According to r2SCAN, Hf2Fe3Ge in R-3m, No. 166 has a calculated band gap of 0.0 eV.

At the r2SCAN level, AcGeBO5 in P3121 shows a calculated band gap of 4.6 eV.

According to HSE06, Pu3Cd in P4mm, No. 99 has a calculated band gap of 0.0 eV.

According to r2SCAN+rVV10, MgAl10O16(NO2)6(NO3)6 in C2/m, No. 12 (no spin) has a calculated band gap of 0.5 eV.

At the TASK level, CuAlS2 in P63/mmc shows a calculated band gap of 2.4 eV. Experiment gives CuAlS2 (chalcopyrite, I-42d) a band gap of 3.49 eV.

At the PBEsol level, La4CoBi2 in P21/m, No. 11 shows a calculated band gap of 0.0 eV.

At the LDA level, In3GaSe4 in P3m1, No. 156 (-0.8% uniaxial strain along [11-20]) shows a calculated band gap of 0.3 eV.

At the LDA level, Mg2ZnCd3Se3Te3 in Cm, No. 8 shows a calculated band gap of 0.4 eV.

According to HSE12s+SOC, Y3Sb2Se in Immm has a calculated band gap of 0.0 eV.

According to HSE06, a statistically disordered mixed crystal of Ga0.25B0.75N in P63/mmc, No. 194 (remark: The cell didn't keep the structure that is given, since its atoms moved up to 1.3 Å from their sites, so its values are those of a distorted form) has a calculated band gap of 4.2 eV.

According to HSE06, RaMn2F6 in P-31m, No. 162 has a calculated band gap of 4.3 eV.

At the HSE06 level, LaGa3SnS7 in P21/c shows a calculated band gap of 3.0 eV.

According to r2SCANh, SrZn(CN2)2 in Ccce has a calculated band gap of 4.8 eV.

According to HSE06, LiSrRhF6 in P312, No. 149 has a calculated band gap of 4.7 eV.

At the HSE06 level, Au2AgIn in I-4m2, No. 119 shows a calculated band gap of 0.0 eV.

According to HSE06, a statistically disordered mixed crystal of Bi12Ge0.333Sn0.667O20 in I23, No. 197 has a calculated band gap of 3.5 eV.

At the HSE06 level, CsErZnTe3 in Cmcm, No. 63 (remark: 4f levels left out) shows a calculated band gap of 2.1 eV. Experimentally, it has a band gap of 2.12 eV (approximate value).

At the GW (G0W0 from PBEsol) level, C3H12TlN in R3m, No. 160 (at 3 GPa) shows a calculated band gap of 6.2 eV.

According to r2SCAN, KSb4O6I in P6/mmm, No. 191 has a calculated band gap of 2.9 eV.

At the HSE06 level, LiHoW2O8 in P2/c, No. 13 (remark: 4f levels left out) shows a calculated band gap of 5.1 eV.

According to r2SCAN+rVV10, CsAmSe2 in P63/mmc, No. 194 has a calculated band gap of 0.0 eV.

At the HSE06 level, Tm2O3 in C2/m, No. 12 (remark: 4f levels left out) shows a calculated band gap of 5.8 eV. In the lab, Tm2O3 (Ia-3) shows a band gap of 5.4 eV.

At the GW (G0W0 from HSE06) level, Cs5AuO2Se in P4/mmm, No. 123 shows a calculated band gap of 2.4 eV.

According to HSE06, ZnVO3 in P-1, No. 2 has a calculated band gap of 2.7 eV.

According to HSE06, ZnIn2SnAs4 in I-42m has a calculated band gap of 0.6 eV.

At the GFN1-xTB (tight binding) level, zinc-blende BN (+0.8% biaxial strain in the (110) plane) shows a calculated band gap of 9.5 eV. As measured, unstrained BN (cubic, F-43m) has a band gap of 6.5 eV.

At the HSE06 level, Ti6Al3CN2 in C2/m, No. 12 shows a calculated band gap of 0.0 eV.

At the HSE06 level, Ba2Ga3Si in P6/mmm, No. 191 (-3% biaxial strain in the (11-20) plane) shows a calculated band gap of 0.0 eV.

At the HSE06 level, AgAuSbTe3 in P21/m, No. 11 shows a calculated band gap of 0.0 eV.

At the HSE06 level, SrZn2N2 in P-3m1, No. 164 shows a calculated band gap of 1.6 eV. As measured, SrZn2N2 (P-3m1) has a band gap of 1.6 eV (powder).

According to HLE17, Cu2ZnGeS4 in Ama2, No. 40 (-3% biaxial strain in the (001) plane) (remark: doubtful: the result may owe much to the strain of another method's geometry) has a calculated band gap of 0.9 eV. When unstrained Cu2ZnGeS4 (orthorhombic, Pmn21) is measured, the band gap is 2.1 eV.

At the PBEsol level, CaO in P63/mmc (+0.75% biaxial strain in the (0001) plane) shows a calculated band gap of 3.1 eV. When unstrained CaO (Fm-3m) is measured, the band gap is 6.9 eV (direct, from optical data).